Crystal & Symmetry & Method & Result & lab value \\
\hline
FeMoCl6 & P-31c & DFT-HSE06 & computed E$_g$^dir 1.88 eV & - \\
Nb$_3$I$_7$Br & Cm, no. 8 & DFT-HSE06 & computed E$_g$^dir 1.00 eV & - \\
FrSeO2Cl & P21/m & DFT-HSE06 & computed E$_g$^dir 3.17 eV; bandgap calculated with spin–orbit coupling (SOC) 3.11 eV; computed lowest direct energy gap with spin–orbit effects 3.16 eV & - \\
NaInSnF$_6$ & P4$_2$nm, no. 102 & DFT-HSE06 & computed E$_g$^dir 4.88 eV; bandgap calculated with spin–orbit coupling (SOC) 4.81 eV; computed lowest direct energy gap with spin–orbit effects 4.86 eV & - \\
C$_{14}$H$_{10}$BrN$_3$ & Cc, no. 9 & DFT-HSE06 & computed E$_g$^dir 3.00 eV; bandgap calculated with spin–orbit coupling (SOC) 2.80 eV & - \\
LiInSe$_2$ & Pmc2$_1$, no. 26 & DFT-HSE06 & computed E$_g$^dir 2.30 eV & LiInSe2 (Pna21): band gap = 2.83 eV (300 K, UV-vis-NIR transmission) \\
PbPdPaSe$_3$ & P2$_1$/m, no. 11 & DFT-HSE06 & computed E$_g$^dir 1.61 eV & - \\
Sr$_2$PdH$_4$ & Pnma, no. 62 & DFT-HSE06 & computed E$_g$^dir 2.69 eV; bandgap calculated with spin–orbit coupling (SOC) 2.52 eV & - \\
LiInCl$_2$ & Ima2, no. 46 & DFT-HSE06 & computed E$_g$^dir 2.76 eV; bandgap calculated with spin–orbit coupling (SOC) 2.66 eV & - \\
K$_4$AuICl$_2$ & P2/m, no. 10 & DFT-HSE06 & computed E$_g$^dir 3.64 eV; bandgap calculated with spin–orbit coupling (SOC) 3.56 eV; computed lowest direct energy gap with spin–orbit effects 3.56 eV & - \\
Fe$_2$BP$_3$O$_{12}$ & P6$_3$/m, no. 176 & DFT-HSE06 & computed E$_g$^dir 4.15 eV & - \\
Be3N2 & Ia-3 & DFT-HSE06 & computed E$_g$^dir 4.57 eV; bandgap calculated with spin–orbit coupling (SOC) 4.56 eV & Be3N2 (Ia-3): band gap = 3.8 eV (film, ellipsometry) \\
scheelite-type AgTcO$_4$ & I4$_1$/a, no. 88 & GW (G0W0 from r2SCAN) & computed E$_g$^dir 3.22 eV; VBM quasiparticle weight Z 0.70; renormalisation factor Z at the conduction-band minimum 0.75; bandgap calculated with spin–orbit coupling (SOC) 2.98 eV; computed lowest direct energy gap with spin–orbit effects 3.14 eV & - \\
TlTi$_2$F$_7$ & Cmmm, no. 65 & DFT-HSE06 & computed E$_g$^dir 3.16 eV; bandgap calculated with spin–orbit coupling (SOC) 3.16 eV & - \\
Ag$_2$TaV$_2$Se$_6$ & C2/m, no. 12 & DFT-HSE06 & computed E$_g$^dir 0.90 eV; bandgap calculated with spin–orbit coupling (SOC) 0.73 eV & - \\
Al$_2$Po$_3$ & Imm2, no. 44 & r2SCAN+rVV10 & computed E$_g$^dir 0.52 eV; bandgap calculated with spin–orbit coupling (SOC) 0.16 eV & - \\
K2SnCl2F4 & I4/mmm & DFT-HSE06 & computed E$_g$^dir 6.22 eV; bandgap calculated with spin–orbit coupling (SOC) 6.08 eV; computed lowest direct energy gap with spin–orbit effects 6.19 eV & - \\
AgAl$_3$(BO$_3$)$_4$ & R32, no. 155 & DFT-HSE06 & computed E$_g$^dir 0.32 eV & - \\
BaCaS2 & P4/nmm & DFT-HSE06 & computed E$_g$^dir 3.04 eV; bandgap calculated with spin–orbit coupling (SOC) 3.00 eV & - \\
Ba$_3$PbRuO$_6$ & R$\bar{3}$c, no. 167 & DFT-HSE06 & computed E$_g$^dir 1.70 eV & - \\
PbSO4 & Pnma & DFT-HSE06 & computed E$_g$^dir 5.88 eV; bandgap calculated with spin–orbit coupling (SOC) 5.21 eV; computed lowest direct energy gap with spin–orbit effects 5.24 eV & - \\
Ge$_3$Te$_2$I$_2$ & R$\bar{3}$m, no. 166 & r2SCAN+rVV10 & computed E$_g$^dir 0.80 eV & - \\
BaAgBr$_3$ & C2/m, no. 12 & DFT-HSE06 & computed E$_g$^dir 4.07 eV; bandgap calculated with spin–orbit coupling (SOC) 4.03 eV & - \\
Li$_2$Al(CO$_3$)(PO$_4$) & P2$_1$/m, no. 11 & DFT-HSE06 & computed E$_g$^dir 7.79 eV; bandgap calculated with spin–orbit coupling (SOC) 7.74 eV & - \\